DFT results

| Crystal | Space group | Case | Method | Remark | Result | lab value |
|---|---|---|---|---|---|---|
| trigonal LiRuF6 | #149 | - | MACE-MPA-0 (machine-learned potential) | - | wavenumber of the lowest-lying optical phonon at the Brillouin zone centre (negative if imaginary) 101.8 cm⁻¹ | - |
| tetragonal Ta3Ru4Ti | #139 | - | r2SCAN | - | N(E) within ~0.2 eV of E_F 0.833 states/eV per atom; G_VRH 95.63 GPa; Young's modulus E in the Hill approximation 255.6 GPa; elastic stiffness c11 382.1 GPa; elastic stiffness c12 216.0 GPa; elastic stiffness c13 197.8 GPa | - |
| tetragonal WSiSe | #129 | - | r2SCAN+rVV10 | - | N(E) within ~0.2 eV of E_F 0.365 states/eV per atom | - |
| tetragonal AgAlSiTe4 | #82 | - | r2SCAN and r2SCAN+rVV10 | signs depend on the cell's orientation | r41 -4.85 pm/V; r63 -4.27 pm/V; r51 2.12 pm/V; r13 1.69 pm/V | - |
| skippenite (Bi2Se2Te) | R-3m | +0.75% biaxial strain in the (0001) plane | DD-r2SCANH | - | calculated bandgap energy 1.2 eV | unstrained Bi2Se2Te (alloy, R-3m): band gap = 0.25 eV (ARPES at 10-80 K) |
| Mg2Pd4Sn3 | C2/m | - | r2SCAN | - | PDOS(E_F) of palladium 4d orbitals per eV per atom of Pd 0.21; PDOS(E_F) of tin 5s orbitals per eV per atom of Sn 0.073; PDOS(E_F) of tin 5p orbitals per eV per atom of Sn 0.48 | - |
| orthorhombic HgCdSe2 | #31 | neutral Se monovacancy, under Se-rich growth conditions, 2a site at x = 0, y = 0.08, z = 0.62 | r2SCAN+rVV10 | - | formation energy without structural relaxation 1.99 eV; total moment difference (final − initial) 0.0 μ_B | - |
| tetragonal AgGaGeO4 | #82 | - | r2SCAN | - | in-plane (ab) hole effective mass 3.2 m₀; hole effective mass along the c axis 12 m₀ | - |
| trigonal Ca6N3IF2 | #164 | - | r2SCAN shifted to the HSE06 gap + spin-orbit coupling | - | RI (long-wavelength limit) 2.13; clamped-ion dielectric permittivity ε(∞) 4.53; n at 589 nm 2.24; Δn (long-wavelength limit) 0.033; optical anisotropy Δn (589 nm) 0.034; direct absorption onset at α = 1 μm⁻¹ 3.03 eV | - |
| monoclinic SnC2O4 | #15 | - | r2SCAN+rVV10 | - | largest phonon frequency in the Brillouin zone 1721 cm⁻¹; highest LO phonon frequency at Γ 1721 cm⁻¹; ⟨ω_ph⟩ 581 cm⁻¹; equivalent Debye temperature for the first phonon frequency moment 1114 K; largest phonon band gap 425 cm⁻¹; vibrational energy at 0 K 108.0 meV/atom | - |
| monoclinic MoRe3O8 | #3 | - | PBEsol | - | ω_ln 40.9 meV; λ × mean-squared phonon energy 630 meV² | - |
| trigonal Cr3NbHf2N6 | #156 | - | PBEsol+DMFT | - | highest long-lived on-site d-electron moment in the paramagnetic (PM) phase 2.769 μ_B; maximum equal-time d-shell moment 3.029 μ_B | - |
| tetragonal BaCd2Ge2 | #139 | - | r2SCAN | without LO-TO splitting | top zone-centre optical mode 212 cm⁻¹ | - |
| NaCuMn4Te6 | Cm | - | r2SCAN | - | mass density 4.72 g/cm3; decomposition energy (negative if stable) 99 meV/atom; cohesive energy (E_coh) 3.10 eV per atom; N(E_F) 0.40 per eV per atom | - |
| orthorhombic In4GaP3Sb2 | #44 | - | PET-OMat-S (machine-learned potential) | - | K_0 49 GPa | - |
| spinel Co3Se4 | - | - | r2SCAN | - | net spin moment 0.0 μB per atom | - |